Q: What does r2SCAN+rVV10 give for a-Si:H (88 at.% Si and 12 at.% H, 2.144 g/cm3) (remark: a learned potential made the glass)?
A: The constant-volume specific heat (harmonic approximation, 100 K) is 0.304 J g⁻¹ K⁻¹, the constant-volume specific heat (harmonic approximation, 150 K) is 0.474 J g⁻¹ K⁻¹, the constant-volume specific heat (harmonic approximation, 200 K) is 0.605 J g⁻¹ K⁻¹, the constant-volume specific heat (harmonic approximation, 250 K) is 0.697 J g⁻¹ K⁻¹, the constant-volume specific heat (harmonic approximation, 300 K) is 0.761 J g⁻¹ K⁻¹ and the constant-volume specific heat (harmonic approximation, 400 K) is 0.839 J g⁻¹ K⁻¹.

Task: estimate the r2SCAN+U+rVV10 result for KTlFe2I8 (C2/m).
Answer: hull distance 96 meV atom⁻¹, ρ<sub>calc</sub> 4.52 g/cm3 and heat of formation with spin-orbit effects included -0.510 eV per atom

Task: estimate the r2SCAN result for Al<sub>3</sub>GaAs<sub>4</sub> (P-43m, cubic) ((001)-plane biaxial strain: -1.5%) (remark: without LO-TO splitting).
Answer: highest-frequency Γ mode without LO–TO splitting 391 cm^-1

Q: What does r2SCAN give for Sn<sub>3</sub>Zn<sub>2</sub>O<sub>8</sub> (P6<sub>3</sub>mc, hexagonal)?
A: The high-frequency dielectric constant is 4.00, the lattice contribution to the permittivity ε<sub>latt</sub> is 6.82, the refractive index is 2.00, the birefringence δ is 0.157, the R (below E<sub>g</sub>) is 0.111 and the electronic polarizability volume is 18.8 Å³ per formula unit.

Task: estimate the r2SCAN+rVV10 shifted to the HSE06 gap result for ZnMgTe<sub>2</sub> (P3m1, trigonal).
Answer: calculated onset energy in excess of the band gap E<sub>g</sub> 0.06 eV, direct absorption onset at α = 10 μm⁻¹ 3.47 eV, linear absorption coefficient (direct transitions, 589 nm) 0.00 per μm and limiting efficiency of a 0.5-micrometre-thick solar cell based on the direct absorption spectrum 14.7 %

Q: What does r2SCAN give for Al2Ge2O7 (C2/c) (at 300 K)?
A: The median mean free path (MFP) of heat-conducting phonons is 110 nm, the median group speed of heat-conducting phonon modes is 3.6 km/s and the median relaxation time of heat-carrying phonons is 29 ps.

Q: What does PET-MAD-S 1.6 (machine-learned potential) give for TiSn<sub>2</sub>HfS<sub>8</sub> (C2/m, monoclinic) ((001)-plane biaxial strain: +3.6%)?
A: The volume per atom is 24.0 A^3/atom.

Q: What does r2SCAN give for Ti3Pd4Sn2 (P-3m1)?
A: The electron occupation of the 5p subshell per tin atom is 3.1 and the occupied Sn 5p band center relative to the Fermi level is -3.60 eV.

Task: estimate the r2SCAN result for fct PtCo.
Answer: ρ<sub>calc</sub> 15.79 g/cm3, average nearest-neighbor distance 2.658 Å, cell parameter a 2.675 Å, c-axis lattice parameter 3.734 Å and average distance from the Co site to its 12 nearest neighbors 2.664 Å
As measured, PtCo (P4/mmm) has a = 2.691, c = 3.684 Å (diffraction). As measured, PtCo (phase not stated) has a density of 15.7 g/cm³ (X-ray density).

Task: estimate the r2SCAN result for Ca3F7 (C2/m).
Answer: electron DOS effective mass 21 m_0, N<sub>C</sub> (300 K) 2.4e+21 cm^-3, hole mass 4.7 m_0, hole DOS effective mass 10 m_0, effective density of states in the valence band at room temperature 8.1e+20 cm^-3 and splitting between the top valence band and the next same-spin band 0.01 eV

Task: estimate the r2SCAN shifted to the HSE06 gap result for Mo<sub>2</sub>PuRbO<sub>8</sub> (P-3m1, trigonal).
Answer: calculated onset energy in excess of the band gap E<sub>g</sub> 0.16 eV, direct absorption onset at α = 10 μm⁻¹ 2.96 eV, linear absorption coefficient (direct transitions, 589 nm) 0.00 per μm and limiting efficiency of a 0.5-micrometre-thick solar cell based on the direct absorption spectrum 8.5 %

Task: estimate the r2SCAN+U result for CaF6MgNi (P-31c, No. 163).
Answer: hull distance 20 meV atom⁻¹ and ρ<sub>calc</sub> 3.48 g/cm3